DFT (r2SCAN) gives NiRh6Ir2 (P-1) a mean Bader charge (Ni) of 0.30 e, a mean Bader charge (Rh) of 0.01 e and a mean Bader charge (Ir) of -0.18 e.

DFT (r2SCAN) gives LaNi2Zn9 (I41/amd) a plasma frequency of 3.01 eV, a rms Fermi velocity of 2.89 ×10⁵ m/s, a resistivity times mean free path of 17.8 ×10⁻¹⁶ Ω m², a lowest plasma frequency of 2.89 eV, a highest plasma frequency of 3.07 eV and a resistivity times mean free path along best axis of 17.3 ×10⁻¹⁶ Ω m².

PBEsol+DMFT predicts that VPd5 (Cmmm) ((100) plane strained biaxially by -1.6%) has a largest lasting moment of a d shell in the paramagnet of 1.092 μB, a largest instantaneous moment of a d shell of 2.164 μB and a mass enhancement of the quasiparticles of 1.680.

DFT (r2SCAN) predicts that Rh2CrSn (I4/mmm) has a field gradient Vzz (Rh) of 1.96 ×10²¹ V/m², a field gradient's asymmetry (Rh) of 0.00, a field gradient Vzz (Cr) of 0.52 ×10²¹ V/m², a field gradient's asymmetry (Cr) of 0.00, a quadrupole coupling size (Cr) of 1.88 MHz and a highest NQR line (Cr) of 0.941 MHz.

DFT (r2SCAN) predicts that Sr(OH)Cl (P63mc) has an energy above hull of 0.0 meV/atom, a cohesive energy of 4.42 eV/atom and a density of 3.13 g/cm³.

PET-OMat-S (machine-learned potential) predicts that Al7PAs5Sb (R3m) has a bulk modulus of 65 GPa.

hybrid DFT (HSE06) predicts that Sr2AlGeP (P21/m) has a calculated band gap of 0.68 eV.

DFT (r2SCAN) gives La2Pd2Cu (Immm) a shear modulus of 18.0 GPa, a Young's modulus of 50.3 GPa, a Poisson ratio of 0.40, a density of 8.26 g/cm³, a hydrostatic bulk modulus of 82.0 GPa and a universal anisotropy index of 1.9.

PET-OMAD-S (machine-learned potential) gives Au2Ag3 (Immm) a formation energy of -0.05 eV/atom.

DFT (r2SCAN) gives BaLaAg2 (Pmn21) a nearest neighbours (Ag–Ag) of 3.06 Å, a nearest neighbours (La–Ag) of 3.11 Å and a nearest neighbours (Ba–Ag) of 3.40 Å.

r²SCAN+rVV10 with HSE06 band edges gives interstitial palladium in PdGeS3 (C2/m) (Δμ at the growth limit of lowest defect ΔH_f) (remark: further charges may be stable) a formation energy with Fermi level in mid gap of 1.26 eV.

DFT (r2SCAN) predicts that Y6Ru5Rh (Immm) has an elastic constant (C44) of 40.0 GPa, an elastic constant (C55) of 72.6 GPa and an elastic constant (C66) of 40.0 GPa.

r²SCAN+rVV10 gives trigonal Sc2C(0001) on orthorhombic CrB(010) a work of separation of 3.81 J/m² and a shortest distance across of 2.41 Å.

r²SCAN+rVV10 gives YbGeI4 (C2/m) a nearest neighbours (Ge–I) of 3.02 Å and a nearest neighbours (Yb–I) of 3.08 Å.

DFT (r2SCAN) gives Al6C3N2 (R-3m) a volume of 11.2 Å³/atom. As measured, it has a volume of 11.08 Å³/atom (diffraction).

r²SCAN with HSE06 band edges predicts that In on Cd's site in CdZn2S3 (Cc) (remark: further charges may be stable) has a unpaired electrons (charge +1) of 0.00 and a unpaired electrons (charge 0) of 1.

r²SCAN+rVV10 predicts that ordered Cd0.2Zn0.8Te0.8S0.2 (Imm2) has an energy above hull of 28 meV/atom, a cohesive energy of 2.71 eV/atom, a density of 5.56 g/cm³ and a formation energy with spin-orbit coupling of -0.583 eV/atom.

DFT (r2SCAN) predicts that Ba2LaIrO6 (C2/m) has a magnetisation of 0.15 T and a spin polarisation at Fermi level of -100 %.

r²SCAN+rVV10 predicts that Cu2MgSnTe4 (I-42m) has a largest acousto-optic figure of merit for longitudinal sound of 167.46 10⁻¹⁵ s³/kg, a largest Brillouin figure n⁷p²/ρv of 2830 10⁻⁹ m² s/kg, a change of the mean refractive index with pressure of -36.67 10⁻³ per GPa and a largest stress-optic coefficient of 35.86 per TPa.

hybrid DFT (HSE06) gives FePa2GeO8 (Cmmm) a sizes of the largest moments within atomic spheres (Fe) of 3.37 μB.

hybrid DFT (HSE06) predicts that CsTlTe (C2/m) has a calculated band gap of 1.72 eV.

DFT (r2SCAN) predicts that RuRh2Al3 (P4/mmm) has a reflectance (450 nm) of 42 %, a reflectance (550 nm) of 45 %, a reflectance (633 nm) of 46 % and a reflectance (650 nm) of 47 %.

optPBE-vdW predicts that AlAs (P42/mnm) (-3.6% uniaxial strain parallel to [110]) has a calculated band gap of 1.23 eV. Experiment gives unstrained AlAs (cubic, F-43m) a band gap of 2.16 eV (indirect).

DFT (r2SCAN) predicts that Cs3Na2ScF9 (P-3m1) has a plasma frequency of 0.54 eV, a rms Fermi velocity of 0.72 ×10⁵ m/s, a resistivity times mean free path of 141 ×10⁻¹⁶ Ω m², a lowest plasma frequency of 0.05 eV, a highest plasma frequency of 0.66 eV and a resistivity times mean free path along best axis of 94.1 ×10⁻¹⁶ Ω m².